Calculated properties

1. NaSr3Gd(PO4)3F [P-3]: r²SCAN size of the Sr NMR quadrupolar coupling C_Q 34.8 MHz, highest zero-field quadrupole resonance frequency of the Sr nuclei 5.70 MHz, zz component of the Gd electric-field-gradient tensor in its principal axis system -6.41 ×10²¹ V/m², asymmetry parameter of the electric field gradient at Gd 0.00, size of the Gd NMR quadrupolar coupling C_Q 197 MHz, highest zero-field quadrupole resonance frequency of the Gd nuclei 98.4 MHz
2. MgAl2Si6O16 [P1], electrons: HSE06 with spin–orbit coupling maximum S²σ/τ at room temperature 3.0 ×10¹⁰ W/(m K² s), maximum S²σ/τ at 600 K 8.4 ×10¹⁰ W/(m K² s), maximum S²σ/τ at 900 K 15 ×10¹⁰ W/(m K² s)
3. RbCdCl₃ [Pnma, #62], cadmium-on-rubidium antisite defect (Cd_Rb): r2SCAN+rVV10 with HSE06 band edges ZPL energy for hole capture by the 0 charge state 3.66 eV, Franck–Condon relaxation energy on hole trapping by the 0 charge state 1.24 eV, mean phonon energy E_ph for capture of a hole by the 0 charge state 18 meV, lower bound on the electron–phonon coupling strength (Huang–Rhys S) for hole capture at defect charge 0 69.7, classical energy barrier for hole capture by multiphonon emission at charge 0 1.17 eV, emission peak energy for radiative hole capture in charge state 0 2.42 eV
4. TaAu [P4/nmm, #129]: MS-PBEl average DOS within approximately ±0.2 eV of the Fermi level 0.939 states/eV per atom, average Fermi velocity 3.041 10⁵ m/s
5. Y₃BiO₆ [Cmc2₁, #36], free carriers (electrons): r2SCAN with spin–orbit coupling maximum S²σ/τ at room temperature 4.3 ×10¹⁰ W/(m K² s), maximum S²σ/τ at 600 K 11 ×10¹⁰ W/(m K² s), maximum S²σ/τ at 900 K 17 ×10¹⁰ W/(m K² s)
6. gamma-tungsten oxide (W₁₈O₄₉): r²SCAN atomic volume 13.2 Å³/atom [measured: volume = 13.16 Å³/atom (diffraction)]
7. I4/mmm Ca₂ZnN₂(110)/P6₃mc AlN(101̄0) heterojunction: r2SCAN+rVV10 with HSE06 band edges valence band lineup (Ca₂ZnN₂ measured from AlN) 0.463 eV, conduction band lineup (Ca₂ZnN₂ measured from AlN) -3.58 eV
8. Ca3Pd4In2 [C2/m]: r²SCAN ratio of absorption cross-section to particle volume for a small sphere suspended in water at wavelengths of 400 to 700 nm 32 μm²/μm³, ratio of absorption cross-section to particle volume for a small sphere suspended in water at wavelengths of 700 to 1350 nm 7.1 μm²/μm³
9. SnHg₂ZnTe₄ [R3m, #160]: DFT-LDA average electron effective mass 0.09 m0
10. CaScSi₂ [Amm2, #38]: r²SCAN unscreened plasma energy of the conduction electrons 3.19 eV, minimum unscreened plasma energy over polarizations 1.48 eV, lowest plasmon energy 14.44 eV, solar absorptance α_s (opaque) 55 %, luminous transmittance of a 10 nm thick film 32 %, spectral width of the hyperbolic regime 0.00 eV
11. HfW₇ [Im3̄m, #229]: r²SCAN rigidity modulus 130 GPa, modulus of elasticity 340 GPa
12. Mn₃Ga₂Al [Cmmm, #65]: r²SCAN d(log moment)/d(log volume) 0.84, bulk modulus B 98.4 GPa
13. BaTiAs₂ [P6₃/mmc, #194], +2.4% equibiaxial strain in (0001): r²SCAN lowest optical-branch frequency at the BZ center (negative for an imaginary mode) 64.62 cm⁻¹
14. Tl3Bi2NpTe6 [C2/m]: r2SCAN+rVV10 neptunium 6d occupation number per atom 2.0, neptunium 5f occupation number per atom 4.2, occupied Np 5f band centre relative to the VBM -0.69 eV, tellurium 5s occupation number per atom 1.7, occupied Te 5s band centre relative to the VBM -10.85 eV, tellurium 5p occupation number per atom 4.4
15. Sc₂AlN₃ [P3̄m1, #164]: HSE calculated band-gap energy 1.42 eV
16. LaNb₆Sn₅ [R3̄m, #166]: r²SCAN lanthanum 5d occupation number per atom 2.4, band center ε_5d − E_F of occupied La states -2.11 eV, lanthanum 4f occupation number per atom 0.1, band center ε_4f − E_F of occupied La states -1.60 eV, niobium 4d occupation number per atom 4.3, band center ε_4d − E_F of occupied Nb states -1.82 eV
17. HfZrO [Cmmm, #65]: r²SCAN crystallographic density D_x 10.05 g/cm3, average nearest-neighbor distance 2.192 angstrom, average nearest-neighbor distance around Zr (CN = 3) 2.274 angstrom, average nearest-neighbor distance around Hf (CN = 3) 2.244 angstrom
18. ordered Ga₀.₂₅Al₀.₇₅N [Cm, #8], 300 K: r²SCAN frequency at 50% cumulative lattice thermal conductivity 107 cm⁻¹, frequency at 90% cumulative lattice thermal conductivity 307 cm⁻¹
19. InI₃ [C2/c, #15]: r2SCAN+rVV10 calculated band-gap energy 1.72 eV [measured: InI3 (P21/c): optical gap = 2.71 eV (from a Tauc plot for indirect transitions, at an unstated temperature, by diffuse reflectance, on a powder)]
20. MgMnPt₄Ga₂ [C2/m, #12]: r²SCAN on-site magnetic moment m_Mn 4.01 μ_B
21. Pb₂TiNbO₆ [P4/mmm, #123], (001)-plane biaxial strain: +2%, cell clamped out of plane: r²SCAN lowest optical-branch frequency at the BZ center (negative for an imaginary mode) -67.83 cm⁻¹
22. Zr3Ti3SiAs2 [P-62m]: r²SCAN average Bader volume of Zr 16.3 Å³, average Bader volume of Ti 12.2 Å³, average Bader volume of Si 23.5 Å³, average Bader volume of As 24.7 Å³
23. chalcopyrite AgGaSe2 [I-42d]: r²SCAN rms vibrational amplitude of silver along a single axis at T = 298 K 0.182 angstrom, rms vibrational amplitude of gallium along a single axis at T = 298 K 0.115 angstrom, rms vibrational amplitude of selenium along a single axis at T = 298 K 0.124 angstrom
24. Sr₅PbSe₆ [C2/m, #12]: HSE calculated minimum direct band gap 3.50 eV, calculated E_g (with SOC) 3.18 eV, calculated E_g^dir (with SOC) 3.29 eV